DFT results

| Formula | Symmetry | Case | Method | Remark | Result | measured |
|---|---|---|---|---|---|---|
| Ag2CdSiS4 | Pmn21 | Cu substituting for Cd, 1 in 4 | hybrid DFT (HSE06) | - | calculated largest energy gap near the Fermi level 2.017 eV; calculated highest occupied to lowest unoccupied eigenvalue gap 0.000 eV; M$_{tot}$ per cell 1 μ_B; highest spin magnetic moment among all atomic sites 0.370 μ_B | undoped Ag2CdSiS4 (Pmn21): band gap = 2.56 eV (powder, diffuse reflectance) |
| NiCr$_{2}$S$_{4}$ | C2/m, No. 12 | - | DFT (r2SCAN) | - | max. atomic-sphere spin moment m$_{s}$ 2.62 μ_B | ordered moment = 1.57 μB (for Cr, 1.8 K, powder neutron diffraction) |
| Zr$_{2}$BiP | P6$_{3}$/mmc, No. 194 | - | DFT (r2SCAN) | - | occupation n_3p per P atom 3.7; P 3p-band center vs. E$_{F}$ (occupied states) -4.05 eV | - |
| GaTe | C2/m, No. 12 | - | hybrid DFT (HSE06) | - | calculated bandgap 0.98 eV | GaTe (monoclinic layered, C2/m): band gap = 1.66 eV (photoluminescence) |
| CsYSe$_{2}$ | P-3m1, No. 164 | - | BLYP | - | E$_{form}$ -1.94 eV per atom | - |
| LaNiGa | P-6m2, No. 187 | - | MACE-MPA-0 (machine-learned potential) | - | average volume per atom 21.3 Å^3/atom | LaNiGa (P21/c): volume = 20.64 Å³/atom (diffraction) |
| amorphous Te$_{54.55}$Ge$_{27.27}$Sb$_{18.18}$ | - | - | r²SCAN+rVV10 | a learned potential made the glass | specific heat capacity in the harmonic approximation at 100 K 0.181 J/g·K; specific heat capacity in the harmonic approximation at 150 K 0.202 J/g·K; specific heat capacity in the harmonic approximation at 200 K 0.211 J/g·K; specific heat capacity in the harmonic approximation at 250 K 0.215 J/g·K; specific heat capacity in the harmonic approximation at 300 K 0.218 J/g·K; specific heat capacity in the harmonic approximation at 400 K 0.220 J/g·K | - |
| Zr$_{5}$Si$_{3}$ on Si(110), with segregated N | - | - | r²SCAN with HSE06 band edges | this method failed its lab check | n-SBH 0.27 eV; p-SBH 0.85 eV | - |
| NbI3BrCl | P-1 | - | r²SCAN+rVV10 | - | average partial charge on niobium by Bader partitioning 1.95 e; average partial charge on iodine by Bader partitioning -0.32 e; average partial charge on bromine by Bader partitioning -0.44 e; average partial charge on chlorine by Bader partitioning -0.54 e | - |
| K$_{2}$Ag$_{2}$NpTe$_{4}$ | C2/m, No. 12 | - | r²SCAN+rVV10 | - | max. atomic-sphere spin moment m$_{s}$ 3.36 μ_B | - |
| KNp(AsO$_{4}$)$_{2}$ | C2/m, No. 12 | - | r²SCAN+U | - | fully spin-polarised energy range at the top of the valence band 0.30 eV; opposite-spin CBM relative to the overall CBM 0.80 eV | - |
| MnCrO$_{3}$ | P-1, No. 2 | - | r²SCAN+U and HSE06 | - | frequency of the most intense IR-active phonon 590 cm^-1; intensity of the strongest IR band 732 km/mol; combined IR intensity of all vibrational modes 4046 km/mol; highest polar longitudinal optical phonon frequency 749 cm^-1 | - |
| brannerite-type MgV$_{2}$O$_{6}$ | - | oxygen interstitial (O$_{i}$) | r²SCAN with HSE06 band edges | - | (+/0) thermodynamic transition level above the valence band edge 1.49 eV; (+/0) thermodynamic transition level below the conduction band edge 2.66 eV; (0/2-) thermodynamic transition level above the valence band edge 2.89 eV; (0/2-) thermodynamic transition level below the conduction band edge 1.26 eV | - |
| amorphous As$_{11}$Se$_{89}$ (at.%) | - | - | r²SCAN+rVV10 | a learned potential made the glass | mass density 4.228 g cm⁻³; E-modulus 12.655 GPa; CN_avg 2.106; mean bond length ⟨d⟩ 2.377 Å; formation energy 0.060 eV per atom | - |
| Ga$_{2}$Ge$_{2}$O$_{7}$ (0 0 1) | P2$_{1}$/c, No. 14 | terminated by a half layer of O over O, from the bulk band edges | DFT (r2SCAN) | - | valence band maximum below the vacuum level 9.02 eV | - |
| Ti2Mn3Ru | P63/mmc | - | DFT (r2SCAN) | - | orbital-resolved DOS at E$_{F}$ for Ti 3d (eV⁻¹ per Ti atom) 0.67; orbital-resolved DOS at E$_{F}$ for Mn 3d (eV⁻¹ per Mn atom) 0.36; orbital-resolved DOS at E$_{F}$ for Ru 4d (eV⁻¹ per Ru atom) 0.32 | - |
| crystalline W3Ir on amorphous HfO2 | - | - | DFT (r2SCAN) | a learned potential made the glass | Φ$_{m}$ of the separated electrode 4.798 eV; work of separation with slabs frozen at the interface geometry 3.088 J m-2 | - |
| Mg2(AsO4)F | Cc | - | DFT (r2SCAN) | - | optical dielectric constant 2.65; ionic dielectric constant 4.24; RI 1.63; Δn 0.027; electronic zero-frequency reflectivity R(0) 0.057; optical polarizability 7.90 Å³ per formula unit | - |
| Pd$_{6}$AuIn | P-6m2, No. 187 | - | DFT (r2SCAN) | - | mean Bader atomic volume of palladium 15.7 Å³; mean Bader atomic volume of gold 17.4 Å³; mean Bader atomic volume of indium 14.5 Å³ | - |
| Y$_{7}$H$_{2}$O$_{7}$F$_{5}$ | P-1, No. 2 | - | r²SCAN+U ΔSCF, scaled to measurement | - | estimated E$_{abs}$ (Ce³⁺, lowest 4f→5d) 2.74 eV | - |
| PtGeO$_{4}$ | P2/m, No. 10 | - | hybrid DFT (HSE06) | - | calculated smallest valence-to-conduction band separation at the same k-point 1.41 eV; calculated E$_{gap}$ with SO coupling 1.67 eV; calculated direct gap E$_{g}$,dir with spin-orbit coupling included 1.67 eV | - |
| Ba$_{2}$VN$_{3}$ | Cmce, No. 64 | - | DFT (r2SCAN) | - | E$_{form}$ -1.30 eV per atom | - |
| Ti$_{4}$SnC$_{2}$Se | P-6m2, No. 187 | - | DFT (r2SCAN) | - | shear modulus 108 GPa; E-modulus 263 GPa; Poisson's ratio (μ) 0.22; ρ 6.05 g cm⁻³; bulk modulus B 154 GPa; universal anisotropy index A^U 0.02 | - |
| Be$_{2}$Sn$_{2}$AsP$_{3}$ | C2, No. 5 | - | DFT (r2SCAN) | - | powder SHG coefficient 28.2 pm/V; largest nonlinear optical coefficient d with fundamental and second harmonic polarised in the same direction 42.7 pm/V; Miller coefficient 0.036 pm/V | - |
| B4 Rh4 Tm1 | P42/nmc | - | DFT (r2SCAN) | - | orbital-resolved DOS at E$_{F}$ for Tm 5d (eV⁻¹ per Tm atom) 0.54; orbital-resolved DOS at E$_{F}$ for Rh 4d (eV⁻¹ per Rh atom) 0.54; orbital-resolved DOS at E$_{F}$ for B 2p (eV⁻¹ per B atom) 0.26 | - |
| Cd$_{2}$Hg$_{2}$Se$_{3}$S | Pm, No. 6 | - | MVS | - | CBM effective mass 0.12 m0 | - |
| Pd$_{2}$AgSn | P4/mmm, No. 123 | - | MACE-MPA-0 (machine-learned potential) | - | E$_{form}$ -0.35 eV per atom | - |
| Ba$_{2}$ZrTiO$_{6}$ | Fm-3m, No. 225 | - | DFT (r2SCAN) | - | energy above the convex hull 1 meV per atom; atomization energy per atom 6.65 eV per atom; ρ 6.16 g cm⁻³ | - |
| Pd8AuAs2 | C2/m | - | DFT (r2SCAN) | - | ε$_{2}$^inter(0.5 eV) 76; ε$_{2}$^inter(0.75 eV) 45; ε$_{2}$^inter(1 eV) 39; ε$_{2}$^inter(1.25 eV) 29; ε$_{2}$^inter(1.5 eV) 24; ε$_{2}$^inter(2 eV) 18 | - |
| AlCl3 | R-3 | - | r²SCAN+rVV10 | - | calculated min. direct gap 6.140 eV | - |
| TlInSe2 | R-3m | - | hybrid DFT (HSE06) | - | calculated smallest valence-to-conduction band separation at the same k-point 1.09 eV | TlInSe2 (TlSe type, I4/mcm): smallest direct gap = 1.36 eV (single crystal, forbidden direct transition fit, optical absorption) |
| tetragonal YSi$_{2}$(001)/hexagonal MoS$_{2}$(0001) | - | - | r²SCAN+rVV10 | this method failed a lab check: work of separation | work of separation per unit area 0.35 J m-2 | - |